First-principles data

ZnSnGe₂O₆ (C2/c, No. 15) (at a temperature of 300 K) was studied in r²SCAN, where its lattice contribution to the thermal conductivity equals 1.2 W m-1 K-1, its lattice contribution to thermal conductivity in the isotopically pure limit equals 1.2 W m-1 K-1, its lattice thermal conductivity κ_L for 100 nm grains equals 1.2 W m-1 K-1, its phonon thermal diffusivity D_ph equals 0.58 mm²/s, its isochoric heat capacity per unit volume equals 2.16 MJ/(m³ K) and its anharmonic phonon line width in % of frequency (heat-capacity-weighted average) equals 6.9.

Within r²SCAN with HSE06 band edges, a V(O) center in CaTiGeO₅ (C2/c, No. 15) (4e (0, 0.07, 0.25), under optimal growth conditions for forming this defect) (remark: further charges may be stable; By its imaginary polar vibration the perfect crystal would distort at 0 K, and these numbers are for the undistorted form) is found to have a defect formation energy E^f for a mid-gap Fermi level of -0.89 eV.

Within r²SCAN with spin–orbit coupling, CaPd2F6 (C2/c) (remark: The undoped crystal's own electrons and holes change the coefficient by 10 μV/K or more up to 10¹⁹ per cm³ at 900 K, and the second set's often at heavier doping and lower temperature too. Those values hang on the gap, and on giving electrons and holes the same relaxation time. r2SCAN usually makes a gap too narrow. HSE06 gives these bands a gap of 2.71 eV) is found to have an intrinsic Seebeck coefficient at 600 K of 190 μV K⁻¹ and an intrinsic Seebeck coefficient at 900 K of 130 μV K⁻¹.

Within r²SCAN+rVV10, Cs₂RhOCl₅ (Cmcm, No. 63) is found to have a Weiss temperature θ_W of -6.5 K.

Within r²SCAN+U, BaCuCr₂O₈ (P-1, No. 2) is found to have a magnetisation μ_0M of 0.073 T.

Within r²SCAN, Sr₂Ir₂GaSi (P4mm, No. 99) is found to have a formation energy of -0.7 eV per atom.

Within r²SCAN, Y₄Ni₃In₁₆ (P4/mmm, No. 123) is found to have an imaginary part of the interband dielectric function at 3 eV of 15 and an imaginary part of the interband dielectric function at 5 eV of 6.7.

A neutral P vacancy (site 4 of 8) in In4Ga3AlP8 (Pm) (32-atom cell) was studied in HSE06, where its computed largest gap near E_F equals 0.660 eV and its computed electronic gap between occupied and empty levels equals 0.000 eV.

A self-trapped hole in wollastonite-2M (CaSiO₃) was studied in r²SCAN, where its polaron binding energy equals 1.19 eV, its level energy relative to the VBM (E − E_VBM) equals 2.63 eV, its lattice distortion energy equals 1.44 eV and its migration barrier equals 0.49 eV.

Ga₂B₂AsP₃ (Pm, No. 6) was studied in SevenNet-l3i5 (machine-learned potential), where its formation energy equals -0.2 eV per atom.

Within HSE06, chalcopyrite MgSiAs₂ (I-42d, No. 122) is found to have a computed smallest direct band-gap energy E_g,dir of 1.82 eV, a mass density of 3.59 g/cm³ and an energy above the convex hull of competing phases of -13 meV per atom. Measurements on it find a band gap of 1.83 eV.

SrPdO₃ (Cmcm, No. 63) (at a temperature of 600 K) was studied in r²SCAN, where its frequency below which phonons contribute 50% of κ_L in 100 nm grains equals 133 cm⁻¹ and its frequency below which phonons contribute 90% of κ_L in 100 nm grains equals 362 cm⁻¹.